H5C5INCl (P-1, Z = 2, 295 K, diffraction) by measurement -> conventional cell volume 383.7 Å³
Fe2O3 (α (hematite), R-3c, hexagonal axes, 30 atoms per cell, powder, X-ray diffraction) by measurement -> conventional cell volume 302.9 Å³
Eu2O2S (hexagonal, P-3m1, 5 atoms per cell) by measurement -> conventional cell volume 86.64 Å³
SmClO (P4/nmm, Z = 2, diffraction) by measurement -> conventional cell volume 106.6 Å³
GeO2 (low-quartz structure, hexagonal, P3121, 9 atoms per cell) by measurement -> conventional cell volume 120.9 Å³
CePtIn4 (orthorhombic YNiAl4-type, Cmcm, 24 atoms per cell, single crystal, 295 K, single-crystal XRD) by measurement -> conventional cell volume 560.7 Å³
UPd2Si2 (ThCr2Si2 type, I4/mmm, Z = 2) by measurement -> conventional cell volume 168.6 Å³
C6H6N3O2 (P-1, Z = 2, 293 K, diffraction) by measurement -> conventional cell volume 359.2 Å³
Nd2TeO2 (I4/mmm, 10 atoms per cell, X-ray diffraction) by measurement -> conventional cell volume 207.5 Å³
CuZr2 (C11b, I4/mmm, Z = 2) by measurement -> conventional cell volume 116.7 Å³
Pr3ReO7 (Cmcm, 44 atoms per cell, diffraction) by measurement -> conventional cell volume 620 Å³
BiFeO3 (rhombohedrally distorted perovskite, R3c, hexagonal axes, 30 atoms per cell, single crystal, 300 K, hexagonal setting, single-crystal X-ray diffraction) by measurement -> conventional cell volume 372.7 Å³
Ba2CoMoO6 (Fm-3m, Z = 4, diffraction) by measurement -> conventional cell volume 528.7 Å³
CeMg12 (tetragonal, I4/mmm, Z = 2, powder X-ray diffraction) by measurement -> conventional cell volume 636.3 Å³
Sr19In8N7 (cubic, Fm-3m, Z = 4, powder) by measurement -> conventional cell volume 3804 Å³
K2LiAlF6 (P-3m1, 30 atoms per cell, diffraction) by measurement -> conventional cell volume 375.5 Å³
W2Zr (MgCu2 type, Fd-3m, Z = 8) by measurement -> conventional cell volume 442.5 Å³
CaSiNi2 (P63/mmc, 8 atoms per cell) by measurement -> conventional cell volume 137.3 Å³
Ta2Sn2O7 (pyrochlore, Fd-3m, 88 atoms per cell) by measurement -> conventional cell volume 1151 Å³
CoV2O4 (spinel, Fd-3m, Z = 8) by measurement -> conventional cell volume 591.2 Å³
KCuCl3 (P21/c, 20 atoms per cell, diffraction) by measurement -> conventional cell volume 481.2 Å³
Cu6Hg3As4S12 (aktashite, R3, hexagonal axes, 75 atoms per cell) by measurement -> conventional cell volume 1523 Å³
Mn3Al2Si3O12 (body-centred cubic, Ia-3d, 160 atoms per cell) by measurement -> conventional cell volume 1573 Å³
BH2C3O2 (Pbca, Z = 8, 150 K, diffraction) by measurement -> conventional cell volume 671.3 Å³
LuSnPd2 (Fm-3m, 16 atoms per cell, diffraction) by measurement -> conventional cell volume 293.4 Å³
GaCuCl4 (P-42c, Z = 2, 288 K, diffraction) by measurement -> conventional cell volume 298.8 Å³
NdSeClO3 (Pnma, Z = 8, diffraction) by measurement -> conventional cell volume 809.9 Å³
Mg2Cu (Fddd, 48 atoms per cell, diffraction) by measurement -> conventional cell volume 874.6 Å³
LaC2 (I4/mmm, 6 atoms per cell, powder diffraction) by measurement -> conventional cell volume 101.8 Å³
BaTiO3 (tetragonal perovskite type, P4mm, 5 atoms per cell) by measurement -> conventional cell volume 64.11 Å³
EuBr2 (SrBr2 type, P4/n, Z = 10) by measurement -> conventional cell volume 950.8 Å³
C2HO3N (P21, Z = 6, 293 K, diffraction) by measurement -> conventional cell volume 459.5 Å³